Computed values

| Compound | Symmetry | Functional | Remark | ΔEf [eV/atom] | measured |
|---|---|---|---|---|---|
| InPd | P6/mmm, No. 191 | SCAN+rVV10 | - | -0.5 | InPd (Pm-3m): formation enthalpy -122.8 kJ/mol (powder, 320 K, liquid-tin solution calorimetry) |
| GaIn5As6 | P31m, No. 157 | MS2 | doubtful: it includes the strain energy of another functional's geometry | -0.2 | - |